Formula & Space group & System & Functional & Remark & Result & observed \\
\hline
triclinic BaMgCo2F8 & P-1, no. 2 & - & r2SCAN+U & - & quadrupole coupling size (Mg) 5.44 MHz; highest NQR line (Mg) 1.46 MHz; field gradient Vzz (Co) 6.50 ×10²¹ V/m²; field gradient's asymmetry (Co) 0.74; quadrupole coupling size (Co) 66.0 MHz; highest NQR line (Co) 13.3 MHz & - \\
orthorhombic GeSi4C7 & Amm2, no. 38 & - & DFT-r2SCAN & - & calculated band gap 0.00 eV & - \\
trigonal CaMgTe2 & P-3m1, no. 164 & - & r2SCAN+rVV10 & - & formation energy -1.44 eV per atom & - \\
monoclinic Ca4Nb2O9 & P21/c, no. 14 & native oxygen interstitial, optimal growth conditions for forming the defect & r2SCAN with HSE06 band edges & further charges may be stable & formation energy with Fermi level at valence band top (charge 0) 2.05 eV; formation energy with Fermi level at valence band top (charge -1) 4.93 eV; formation energy with Fermi level at valence band top (charge -2) 7.42 eV & - \\
cubic IrSn2 & Fm-3m, no. 225 & - & MS2 & - & volume 21.1 Å³ per atom & volume 21.22 Å³/atom (diffraction) \\
ceria (CeO2) & Fm-3m, no. 225 & fluorine substituting for oxygen & r2SCAN with HSE06 band edges & further charges may be stable & transition level above valence band (+1/0) 3.06 eV; transition level below conduction band (+1/0) 0.45 eV & - \\
tetragonal BiSc3Te2 & I4/mmm, no. 139 & - & r2SCAN+rVV10 & - & absorption of a small sphere in water (400 to 700 nm) 14 μm²/μm³; absorption of a small sphere in water (700 to 1350 nm) 14 μm²/μm³ & - \\
cubic Cd3PbS4 & Pm-3m, no. 221 & - & DFT-HSE06 & - & formation energy -0.57 eV per atom & - \\
hexagonal Y3Ge5 & P-62c, no. 190 & - & DFT-r2SCAN & - & states at the Fermi level per eV per atom of its element (Y 4d) 0.32; states at the Fermi level per eV per atom of its element (Ge 4s) 0.020; states at the Fermi level per eV per atom of its element (Ge 4p) 0.13 & - \\
orthorhombic Mg3Pt2Sn & Pmc21, no. 26 & - & DFT-r2SCAN & - & mean Bader basin volume (Mg) 6.2 Å³; mean Bader basin volume (Pt) 35.2 Å³; mean Bader basin volume (Sn) 21.5 Å³ & - \\
tetragonal PtNi2Al3 & P4/mmm, no. 123 & gallium substituting for aluminum (14-fold site), 1 of 12 replaced & DFT-PBEsol & - & substitution energy 0.52 eV & - \\
MgSnAsP & I212121 & at 600 K & r2SCAN+rVV10 & - & frequency below which heat is carried (50%) 39 cm-1; frequency below which heat is carried (90%) 94 cm-1 & - \\
orthorhombic NdNiRu & Imma, no. 74 & (013) surface & DFT-r2SCAN & - & work function 3.44 eV & - \\
rhombohedral Co4Ga3Ge & R3, no. 146 & - & PBEsol+DMFT at 600 K with a fixed double counting, paramagnetic & - & paramagnet's gap by DMFT 0.0 eV; mass enhancement by DMFT 1.60; electronic heat capacity coefficient γ by DMFT, per formula unit 31.9 mJ/(mol K²); largest instantaneous local moment along one axis by DMFT 1.41 μB; paramagnet's largest lasting local moment along one axis by DMFT 0.34 μB & - \\
orthorhombic ZnFeAlO4 & Imma, no. 74 & - & GW (G₀W₀@r2SCAN) & - & calculated least direct gap 3.08 eV; calculated band gap with spin-orbit coupling 3.08 eV; quasiparticle weight at valence top 0.68; quasiparticle weight at conduction bottom 0.68 & - \\
B20 OsSi & - & - & DFT-r2SCAN & - & density 13.46 g/cm³; energy above competing phases -2 meV/atom; cohesive energy 6.77 eV/atom & density 13.704 g/cm³ (X-ray) \\
TlScS2 & P63/mmc & - & DFT-HSE06 & - & calculated band gap 1.43 eV & band gap 1.51 eV (optical) \\
hexagonal Rh3Sn & P63/mmc, no. 194 & - & DFT-r2SCAN & - & plasma frequency 3.90 eV; rms Fermi velocity 3.24 ×10⁵ m/s; resistivity times mean free path 12.2 ×10⁻¹⁶ Ω m²; lowest plasma frequency 3.25 eV; highest plasma frequency 4.95 eV; resistivity times mean free path along best axis 7.41 ×10⁻¹⁶ Ω m² & - \\
diamond (C) & - & defect pair of a substitutional oxygen atom and a substitutional nitrogen atom & DFT-HSE06 & - & net spin moment (charge +1) 0 μB; net spin moment (charge 0) 1 μB; net spin moment (charge -1) 0 μB & - \\
Cs2SiAs2 & Ibam & - & r2SCAN+rVV10 & - & energy above hull 0.0 meV/atom; cohesive energy 3.12 eV/atom; density 4.22 g/cm³ & - \\
CaBe2Ge2-type CeIr2Si2 & - & - & DFT-r2SCAN & - & net magnetic moment 0.00 μB per atom & - \\
rhombohedral BaSrTeS & R3m, no. 160 & - & r2SCAN+rVV10 & - & electron mass (in the ab plane) 0.40 m_e; electron mass (along c) 0.43 m_e & - \\
amorphous Co-B-Ni (28 at.% B and 12 at.% Ni, balance Co) & - & - & DFT-r2SCAN & a learned potential made the glass & harmonic heat capacity (100 K) 0.222 J/(g K); harmonic heat capacity (150 K) 0.323 J/(g K); harmonic heat capacity (200 K) 0.388 J/(g K); harmonic heat capacity (250 K) 0.430 J/(g K); harmonic heat capacity (300 K) 0.459 J/(g K); harmonic heat capacity (400 K) 0.493 J/(g K) & - \\
tetragonal Pr2O2Te & I4/mmm, no. 139 & - & DFT-r2SCAN & - & mean Bader basin volume (Pr) 19.1 Å³; mean Bader basin volume (O) 13.9 Å³; mean Bader basin volume (Te) 43.6 Å³ & - \\
triclinic C13H13AgN2O2S & P-1, no. 2 & - & r2SCAN+rVV10 & - & mean electron effective mass 4.70 electron masses & - \\
PbCl2(001) covered by SrO(100) & - & - & r2SCAN+rVV10 & - & work of separation 0.596 J/m²; shortest distance across 2.32 Å; interface dipole -1.41 eV & - \\
K2Zn5P4 & Cmcm & - & DFT-r2SCAN & - & volume 19.5 Å³ per atom & - \\
Ga3AlBAs5 & Imm2 & - & DFT-HSE06 & - & calculated smallest direct gap 1.275 eV & - \\
tetragonal Ag2GaBS4 & I-4, no. 82 & - & the Bethe-Salpeter equation for an X-ray absorption spectrum (on r2SCAN's bands) & - & cross-section at the first peak of the S K edge by the Bethe-Salpeter equation 0.23 Mb & - \\
tetragonal YRh2GeSi & I4mm, no. 107 & - & DFT-r2SCAN & - & superconducting temperature at other mu star (0.10) 0.60 K; superconducting temperature at other mu star (0.16) 0.00 K & - \\
tetragonal Al2BiSb & I-42d, no. 122 & - & DFT-r2SCAN & - & Frohlich binding (hole) 4 meV; Frohlich binding (electron) 2 meV & - \\
TiVMoO6 & P42nm & - & r2SCAN + spin-orbit coupling & - & orbital moments (spins along c, Ti) -0.003 μB; orbital moments (spins along c, V) -0.036 μB; orbital moments (spins along c, Mo) -0.047 μB; orbital moments (spins along [110], Ti) -0.002 μB; orbital moments (spins along [110], V) -0.031 μB; orbital moments (spins along [110], Mo) -0.048 μB & - \\